1. BiO₂SbSe [Cmmm], -2.25% biaxial strain in the (001) plane: MS1 volume per atom 17.3 Å^3/atom
2. Hf₂N₄VZr [P4mm]: DFT (PBEsol) (remark: not the ground state) volume per atom 11.0 Å^3/atom
3. Cl₆NiRa₂ [Fm-3m]: r2SCAN+U+rVV10 volume per atom 25.2 Å^3/atom
4. CoGe₃Y₂ [Pmm2]: r2SCAN meta-GGA volume per atom 19.8 Å^3/atom
5. wurtzite BAs [P63mc]: PBEsol+D3(BJ) volume per atom 13.3 Å^3/atom; vs experimental value: BAs (F-43m): volume 13.63 Å³/atom (diffraction)
6. NbNiH3 [Cmcm]: r2SCAN meta-GGA volume per atom 7.2 Å^3/atom
7. CdCN2 [R-3m], +1% biaxial strain in the (0001) plane: r2SCAN meta-GGA volume per atom 13.4 Å^3/atom; vs experimental value: unstrained CdCN2 (R-3m): volume 13.10 Å³/atom (diffraction)
8. AlCuPt [P-3m1]: r2SCAN+SOC volume per atom 13.6 Å^3/atom
9. K₂NaNpO₄ [P2/m]: r2SCAN meta-GGA volume per atom 15.9 Å^3/atom
10. Cd3ZnS3Te [P3m1]: BEEF-vdW volume per atom 27.5 Å^3/atom
11. GdGeSn [Cmcm]: r2SCAN meta-GGA volume per atom 24.4 Å^3/atom
12. Fe₀.₁₂₅Ga₀.₈₇₅P [F-43m], randomly mixed alloy: r2SCAN meta-GGA (remark: HSE06's gap comes out narrower than the semilocal one, so one of them is wrong) volume per atom 20.2 Å^3/atom
13. CsNaSe [P4/nmm]: r2SCAN+rVV10 volume per atom 32.8 Å^3/atom; vs experimental value: volume 33.56 Å³/atom (diffraction)
14. Au₃W [Pmmn]: TM volume per atom 16.6 Å^3/atom
15. CdSSeZn [P3m1]: r2SCAN meta-GGA volume per atom 24.0 Å^3/atom
16. NiP₂V [P6₃/mmc]: r2SCAN+rVV10 volume per atom 12.7 Å^3/atom
17. Ge₂Li₃NpSe₆ [C2/m]: r2SCAN meta-GGA volume per atom 21.8 Å^3/atom
18. CaHfIr2Al [I-4m2]: SOGGA11 volume per atom 20.6 Å^3/atom
19. K3Re2NCl10 [I4/mmm]: r2SCAN+rVV10 volume per atom 25.8 Å^3/atom
20. CoRuY₄ [I422]: r2SCAN+rVV10 volume per atom 23.6 Å^3/atom
21. La₂O₆PtZn [R-3]: DFT (PBEsol) volume per atom 12.3 Å^3/atom
22. C₉H₁₅N₃O [P-1]: r2SCAN+rVV10 volume per atom 8.0 Å^3/atom
23. gamma-Si3N4 [Fd-3m]: DFT (PBEsol) volume per atom 8.3 Å^3/atom; vs experimental value: Si3N4 (P63/m): volume 10.39 Å³/atom (200 K, diffraction)
24. ZnVN2 [R-3m]: HSE06 hybrid DFT volume per atom 9.1 Å^3/atom
25. CdPb₅Se₈Sn₂ [Cm]: PET-OMat-S (machine-learned potential) volume per atom 28.7 Å^3/atom
26. Mo₄TaW₃ [Pmmm]: MS0 volume per atom 15.8 Å^3/atom
27. Hg₂MgS₃ [Cc]: DFT (PBEsol) volume per atom 24.4 Å^3/atom
28. Cs₃FH₂ [P-3m1]: vdW-DF-cx volume per atom 29.4 Å^3/atom
29. Al₃RuSn₂Y₃ [P-62m]: PET-MAD-S 1.6 (machine-learned potential) volume per atom 22.0 Å^3/atom
30. rhodochrosite (MnCO3) [R-3c]: r2SCAN+U volume per atom 10.3 Å^3/atom; vs experimental value: volume 10.32 Å³/atom (diffraction)
31. CuLa₃ [Pnma]: PET-OMat-S (machine-learned potential) volume per atom 31.2 Å^3/atom
32. GaIn₄P₅ [I-4]: r2SCAN meta-GGA volume per atom 24.6 Å^3/atom